According to r2SCAN, K4IrO4 (I4/m) has a volume of 18.2 Å³ per atom.
According to r2SCAN+U, magnesium chromium oxide (Mg₅Cr₂O₇) (P3m1, #156) has a site magnetic moment (max.) of 2.75 Bohr magnetons, a spontaneous magnetization of 0.00 T, a spin polarization ratio at the Fermi energy (absolute value) of 0.0 % and a min(E_non-FM) − E_FM of -182 meV per magnetic atom.
According to r2SCAN, yttrium titanium silicide (YTiSi) (P4/nmm, #129) has a formation energy per atom of -0.74 eV/atom.
According to LDA, lithium scandium iridium arsenide (LiScIrAs) (F-43m, #216) has a volumetric mass density of 9.30 g/cm3 and a D(E_F) of 0.02 per eV per atom.
According to evGW0 from r2SCAN, antifluorite Na₂O has a smallest direct gap from eigenvalue self-consistent GW0 of 4.92 eV.
At the r2SCAN+rVV10 level, ThTe₂Br₂ (C2/m, #12) shows a calculated VBM–CBM gap of 0.40 eV.
According to PET-OMAD-S (machine-learned potential), bcc Ta has a Hill-averaged Poisson ratio of 0.431, a longitudinal sound velocity v_l (polycrystalline) of 3.528 km/s, a speed of sound (shear waves, polycrystal) of 1.230 km/s and an elastic-constant Debye temperature T_D of 159.9 K. In the lab, Ta (Im-3m) shows a Poisson's ratio of 0.35 (annealed), a longitudinal speed of sound of 4.1 km/s (polycrystal, 293 K), a transverse speed of sound of 2040 m/s, or 2.04 km/s (polycrystal) and a Debye temperature of 245 K (representative value).
At the HSE06 level, lutetium titanium niobium oxide (LuTiNbO₆) (Cm, #8) shows an ε(0) of 23.2.
At the PBE level, defect chalcopyrite CdIn₂Te₄ shows a volume of 36.8 Å³ per atom. As measured, it has a volume of 34.10 Å³/atom (diffraction).
At the r2SCAN+U level, potassium cobalt oxide (K₃CoO₄) (I-42m, #121) shows a site magnetic moment (max.) of 2.35 Bohr magnetons, a spontaneous magnetization of 0.00 T and a min(E_non-FM) − E_FM of -2 meV per magnetic atom.
According to r2SCAN, calcium magnesium tantalum nitride (Ca₂Mg₄Ta₃N₉) (P1, #1) has a volumetric mass density of 6.79 g/cm3 and an E_coh per atom of 5.64 eV/atom.
At the r2SCAN level, LaBiSb₂O₈ (C2, #5) shows a magnetization M of 0.00 μB/atom.
At the r2SCAN level, cotunnite-type ZrO₂ (Pnma, #62) shows an ε_∞ of 5.77, a lowest optical phonon frequency ω_opt(Γ) of 112 1/cm, an ω_max(Γ) with LO–TO splitting of 714 1/cm and a mean polar phonon frequency of 236 1/cm. When ZrO2 (phase not stated) is measured, the electronic permittivity is 4.8 (refractive index squared).
According to r2SCAN+rVV10, cadmium phosphide (CdP₄) (P2₁/c, #14) has a volume of 20.4 Å³ per atom. In the lab, it shows a volume of 20.67 Å³/atom (diffraction).
According to r2SCAN+rVV10, K2Mg3SiAs4 (C222) has a volumetric mass density of 3.12 g/cm3, an E_hull (compound itself excluded from the hull) of 9 meV/atom and an E_coh per atom of 3.11 eV/atom.
According to PBE, zirconium titanium carbide (Zr₃TiC₄) (Pm-3m, #221) has a DOS near E_F (about ±0.4 eV) of 0.166 states/eV per atom and a mixing energy relative to ZrC and TiC in the Fm-3m structure of 65.57 meV/atom.
According to r2SCAN, rubidium niobium oxide (RbNbO₃) (P4mm, #99) has a volume of 16.2 Å³ per atom. In experiments on RbNbO3 (P-1), the volume is 17.24 Å³/atom (diffraction).
According to HSE06, bismuth manganese oxide (BiMnO₃) (C2/c, #15) has a site magnetic moment (max.) of 4.12 Bohr magnetons, a spontaneous magnetization of 0.76 T and a min(E_non-FM) − E_FM of 19 meV per magnetic atom. In experiments on BiMnO3 (C2/c), the saturation moment per atom is 0.72 μB (monoclinic perovskite). In experiments on BiMnO3 (monoclinic perovskite, C2), the ordered moment is 3.2 μB (for Mn, 20 K, neutron powder diffraction).
According to r2SCAN, intermetallic LuPaRh₂ (P2₁/m, #11) has a volumetric mass density of 12.34 g/cm3, an E_hull (compound itself excluded from the hull) of -39 meV/atom, an E_coh per atom of 6.34 eV/atom and a D(E_F) of 0.67 per eV per atom.
According to VASP (PBEsol), the 4H polytype of SiC containing 10^16.7 In dopant atoms/cm³ after growth at 1550 °C in a 10^−1 bar hydrogen ambient with anion share 1 (remark: hydrogen from H2 or its compound with the anion, whichever gives it the lower chemical potential) has an acceptor energy level of 0.274 eV and a chemical potential excess over saturation of 1.23 eV.
According to r2SCAN, intermetallic Sc₂TcAu (Fm-3m, #225) has an intrinsic resistivity at 300 K of 7.0 micro-ohm cm.
At the r2SCAN level, intermetallic Zr₃Sc (Pm-3m, #221) shows a DOS near E_F (about ±0.2 eV) of 1.479 states/eV per atom, a mean Fermi velocity ⟨v_F⟩ of 3.271 10⁵ m/s, a Drude plasma energy ħω_p averaged over directions of 4.596 eV and a ρ × λ (directional average) of 8.878 10⁻¹⁶ Ω m².
According to r2SCAN+rVV10 with independent particles and HSE06's gap, where absorption reaches 1 per μm, HfTiN₂Cl₂ (P2₁/m, #11) (gap: HSE06, wavelength: 450, thickness: 500) has an absorption onset (α = 1 μm⁻¹) of 2.08 eV.
At the r2SCAN+U level, Na2CoF4 (Fd-3m) shows a volume of 13.1 Å³ per atom.
According to PBEsol, barium telluride (BaTe) (Fm-3m, #225) (in the PbTe lattice) has a ⟨d_NN⟩ of 3.214 Å and a ⟨d_NN⟩ (Ba site, 6-fold coordination) of 3.214 Å.
At the r2SCAN level, TlMnTe2 (I-4m2) shows a volumetric mass density of 6.62 g/cm3, an E_hull (compound itself excluded from the hull) of 96 meV/atom, an E_coh per atom of 2.81 eV/atom and a D(E_F) of 0.36 per eV per atom.
According to r2SCAN, of the electrons alone, Li₂Br₃O₂(ClO₂) (P-1, #2) has a birefringence of 0.271 and a refractive index n of 1.839.
At the r2SCAN level, In₃P₂As (I-4m2, #119) shows a hole eff. mass (directional harmonic avg.) of 0.120 m₀.
According to PBEsol, TiVO4 (I-4m2) has a cell parameter a of 3.743 Å, a c lattice constant of 9.364 Å, a volumetric mass density of 4.122 g/cm3, a ⟨d_NN⟩ of 1.909 Å and an average bond length from Ti to its 6 closest atoms of 1.946 Å.
According to PBE, β-MoB₂ (R-3m, #166) has a G of 224.8 GPa and an E of 540 GPa. Measurements on MoB2 (phase not stated) find a Young's modulus of 569 GPa.
According to PBEsol, rocksalt HfN (+3% isotropic strain within the (001) plane) has a volume of 12.0 Å³ per atom. Measurements on unstrained HfN (Fm-3m) find a volume of 11.53 Å³/atom (diffraction).
At the r2SCAN level, intermetallic ZrNiGa (P-62m, #189) shows a volume of 15.5 Å³ per atom.